Calculated properties

[r2SCAN meta-GGA] Pd2Ca8Sb (space group C2/m, #12): energy above hull (E_hull) = 105 meV per atom, E_coh per atom = 2.98 eV per atom, density of states at the Fermi level = 0.55 per eV per atom, Sommerfeld constant without mass enhancement = 14.3 mJ/(mol K²), density = 3.17 g/cc, formation energy E_f calculated with spin–orbit coupling (SOC) = -0.491 eV per atom
[r2SCAN meta-GGA] Cu4PtPd5 (space group P4/mmm, #123): energy above hull (E_hull) = 21 meV per atom, E_coh per atom = 4.27 eV per atom, density of states at the Fermi level = 0.79 per eV per atom, Sommerfeld constant without mass enhancement = 18.7 mJ/(mol K²), density = 11.96 g/cc, formation energy E_f calculated with spin–orbit coupling (SOC) = -0.096 eV per atom
[r2SCAN meta-GGA] Sr8Sc (space group I4/mmm): energy above hull (E_hull) = 130 meV per atom, E_coh per atom = 1.91 eV per atom, density of states at the Fermi level = 1.13 per eV per atom, Sommerfeld constant without mass enhancement = 24.03 mJ/(mol K²), density = 2.64 g/cc
[r²SCAN+U] trirutile cobalt antimonate (CoSb2O6): vibrational entropy at 50 K = 5.4 J/(mol K), vibrational entropy at 100 K = 29.7 J/(mol K), vibrational entropy at 200 K = 92.7 J/(mol K), vibrational entropy at 298 K = 150.3 J/(mol K), vibrational entropy at 600 K = 281.7 J/(mol K), vibrational entropy at 1000 K = 389.7 J/(mol K)
[r2SCAN meta-GGA] CuNi14Ti (space group P4/mmm, #123): energy above hull (E_hull) = 51 meV per atom, E_coh per atom = 4.67 eV per atom, density of states at the Fermi level = 1.11 per eV per atom, Sommerfeld constant without mass enhancement = 42.1 mJ/(mol K²), density = 8.96 g/cc
[r2SCAN meta-GGA] SnTiCo2 (space group P63/mmc, #194): energy above hull (E_hull) = 128 meV per atom, E_coh per atom = 4.60 eV per atom, density of states at the Fermi level = 0.20 per eV per atom, Sommerfeld constant without mass enhancement = 1.92 mJ/(mol K²), density = 8.16 g/cc, formation energy E_f calculated with spin–orbit coupling (SOC) = -0.245 eV per atom [measured: SnTiCo2 (AlCu2Mn type, Fm-3m): density 8.49 g/cm³ (X-ray density); SnTiCo2 (Fm-3m): formation enthalpy -154 kJ/mol, or -0.398 eV/atom (powder, 298 K, high-temperature direct synthesis calorimetry)]
[r2SCAN meta-GGA] Au6BaGe (space group R-3m, #166): energy above hull (E_hull) = 55 meV per atom, E_coh per atom = 3.63 eV per atom, density of states at the Fermi level = 0.35 per eV per atom, Sommerfeld constant without mass enhancement = 6.56 mJ/(mol K²), density = 12.69 g/cc, formation energy E_f calculated with spin–orbit coupling (SOC) = -0.316 eV per atom
[r²SCAN+rVV10] a-GeTeS (atomic ratio Ge:Te:S = 26:16:58) (remark: a learned potential made the glass): vibrational entropy (300 K) = 4.08 k_B per atom, energy of zero-point motion = 38.7 meV per atom
[PBEsol+DMFT] RhNiV2 (space group Cmcm, #63), +1% uniaxial strain along [100]: electronic specific heat coefficient = 17.280 mJ/(mol K²)
[r2SCAN meta-GGA] AuRh2Y2 (space group P4/mbm, #127): energy above hull (E_hull) = 30 meV per atom, E_coh per atom = 5.34 eV per atom, density of states at the Fermi level = 0.55 per eV per atom, Sommerfeld constant without mass enhancement = 6.50 mJ/(mol K²), density = 9.61 g/cc, formation energy E_f calculated with spin–orbit coupling (SOC) = -0.833 eV per atom
[PBEsol+DMFT] PtNiGe (space group P4/nmm): electronic specific heat coefficient = 0.936 mJ/(mol K²)
[PBEsol+DMFT] InNb3 (space group Pm-3n, #223): electronic specific heat coefficient = 19.644 mJ/(mol K²)
[r2SCAN meta-GGA] ZrTi2Si (space group Cmcm): energy above hull (E_hull) = 83 meV per atom, E_coh per atom = 5.48 eV per atom, density of states at the Fermi level = 0.93 per eV per atom, Sommerfeld constant without mass enhancement = 8.76 mJ/(mol K²), density = 5.03 g/cc
[r2SCAN meta-GGA] V3SiC (space group Cmcm, #63): energy above hull (E_hull) = 26 meV per atom, E_coh per atom = 5.89 eV per atom, density of states at the Fermi level = 0.58 per eV per atom, Sommerfeld constant without mass enhancement = 6.85 mJ/(mol K²), density = 5.59 g/cc
[r²SCAN, harmonic] double perovskite InBa2SbO6: S_vib(298 K, r2SCAN) = 246 J/(mol K), r2SCAN maximum zone-center phonon frequency without the nonanalytic correction = 750 cm^-1, softest unstable phonon frequency calculated with the r2SCAN functional (negative, or 0 if there is none) = 0 cm^-1, min ω_opt(Γ) (r2SCAN, < 0 if imaginary) = 59 cm^-1, r2SCAN phonon frequency averaged over all modes = 291 cm^-1, zero-point energy (r2SCAN) = 54.1 meV per atom
[r²SCAN+rVV10] AuH3SBr3 (space group Pc, #7): energy above hull (E_hull) = 0.0 meV per atom, E_coh per atom = 2.53 eV per atom, density of states at the Fermi level = 0.06 per eV per atom, Sommerfeld constant without mass enhancement = 1.20 mJ/(mol K²), density = 4.82 g/cc, formation energy E_f calculated with spin–orbit coupling (SOC) = -0.229 eV per atom